First-principles data

Crystal	Symmetry	Case	Theory	V/N [Å3/atom]	experiment
Ni5GaAs	No. 123	-	r2SCAN	11.9	-
CrMoF6	P321	-	r²SCAN+U	13.0	-
ordered W0.5Mo0.5B	No. 109	-	PBE	10.4	-
CrMnOsGa	No. 216	-	r2SCAN	13.7	-
Zn2NI	No. 122	-	r2SCAN	19.6	-
Fe3Ni3AlSb	No. 38	biaxially strained by +0.75% in the (001) plane	SevenNet-l3i5 (machine-learned potential)	12.7	-
tetragonal perovskite strontium stannate	-	-	r2SCAN	13.2	SrSnO3 (Pnma): volume = 13.13 Å³/atom (diffraction)
CsAs4F13	No. 82	-	r2SCAN	16.9	volume = 17.10 Å³/atom (200 K, diffraction)
lead dioxide	No. 164	-	r²SCAN+rVV10	14.3	PbO2 (P42/mnm): volume = 13.87 Å³/atom (diffraction)
HfNi2Ga	No. 225	-	PBEsol	13.5	volume = 13.81 Å³/atom (diffraction)
zincblende Ge0.5Si0.5	-	-	r²SCAN+rVV10	21.2	-
Li2HfS3	No. 164	-	r²SCAN+rVV10	19.6	-
CaPd2P2	No. 139	-	PBE	17.1	-
rubidium tetrafluoroborate	No. 82	-	r²SCAN+rVV10	14.0	RbBF4 (Pnma): volume = 15.61 Å³/atom (diffraction)
CaMnZnGe2	No. 119	-	r2SCAN	18.9	-
Cs2FeF5	P4/mmm	-	r²SCAN+U	21.9	-